Calculated properties

MS1 predicts that the (11-20) surface of Ag2NaSe2Tl (P-3m1, trigonal) (slab thickness = 6.7 Å) has a surface ionization energy of 4.9 eV.

r²SCAN predicts that the (20-1) surface of KGdPdO3 (C2/m) (ending in O over K, from the bulk band edges) has a surface ionization energy of 4.5 eV.

r²SCAN gives a freestanding sheet of Se2Sn an ionization potential of 6.4 eV.

Experimentally, CdSe (P63mc) has a surface ionisation energy of 6.62 eV (photoemission). r2SCAN+rVV10 gives the (01-12) surface of CdSe (P3_221, trigonal) a surface ionization energy of 5.9 eV.

r²SCAN gives the (110) surface of AuS2Tl (P4/mbm, tetragonal) a surface ionization energy of 4.1 eV.

r²SCAN gives the (110) surface of BeMgP4Sn2 (I-4, tetragonal) (BeSnP2-terminated, with P beneath, from the bulk band edges) a surface ionization energy of 5.7 eV.

rMGGAC predicts that a sheet of HgHI (P1) (1 layer) has a surface ionization energy of 6.4 eV.

HSE predicts that the (0001) surface of Cu3SeTe3V (R3m, rhombohedral) (V-terminated, with 3 Te beneath, from the bulk band edges) has a surface ionization energy of 4.1 eV.

r²SCAN predicts that the (001) surface of CuScAs2O7 (C2) (ending in half a plane of O over As, from the bulk band edges) has a surface ionization energy of 6.5 eV.

r2SCAN+rVV10 gives the (001) surface of Cd3Se2Te (Fdd2, orthorhombic) (terminated by half a plane of Cd, with TeSe2 beneath, from the bulk band edges) a surface ionization energy of 5.5 eV.

r²SCAN gives the (010) surface of ZnInNS (Pca21) a surface ionization energy of 6.3 eV.

r²SCAN gives the (101) surface of CsHS (I4/m, tetragonal) (slab thickness = 18.0 Å) a surface ionization energy of 4.6 eV.

HSE predicts that a neutral Fe vacancy (V_Fe) in a sheet of FeO6Pd2 (cell size N_atoms = 36) (remark: doubtful) has an ionization potential of 8.2 eV.

HSE predicts that the (101) surface of Sr3Cu2Sc2O5S2 (I4/mmm) (ending in half a plane of Sr over O, from the bulk band edges) has a surface ionization energy of 3.7 eV.

When O2Si (amorphous) is measured, the surface ionisation energy is 9.4 eV. DFT-LDA predicts that the (0001) surface of α-quartz O2Si (slab thickness = 7.3 Å) has a surface ionization energy of 8.4 eV.

r²SCAN gives the (100) surface of YOF (Pnma) (ending in F over Y, from the bulk band edges) a surface ionization energy of 5.6 eV.

HSE gives the (111) surface of NbRuSb half-Heusler (Sb-terminated, with Ru beneath, from the bulk band edges) a surface ionization energy of 5.1 eV.

HSE gives the (013) surface of Au2BaP4 (Fddd, orthorhombic) (P-terminated, with P and BaAu2 beneath, from the bulk band edges) a surface ionization energy of 4.4 eV.

HSE gives the (010) surface of C30H28CuN8O6S2 (P-1, triclinic) (S-terminated, with H beneath, from the bulk band edges) a surface ionization energy of 6.6 eV.

r²SCAN gives the (010) surface of SrMg2O3 (Immm) (ending in SrMg2O3 over SrMg2O3, from the bulk band edges) a surface ionization energy of 5.0 eV.

r²SCAN gives the (100) surface of Ca3SiO4Cl2 (P21/c) a surface ionization energy of 6.5 eV.

r²SCAN gives the (2-1-12) surface of BaGeO6Te (P312, trigonal) a surface ionization energy of 6.6 eV.

r²SCAN predicts that the (10-10) surface of FeS14Si2Y6 (P3, trigonal) (S-terminated, with S and Y beneath, from the bulk band edges) has a surface ionization energy of 5.2 eV.

r²SCAN predicts that the (10-11) surface of CrN2Sc (R-3m, rhombohedral) (terminated by half a plane of Sc, with N beneath, from the bulk band edges) has a surface ionization energy of 2.1 eV.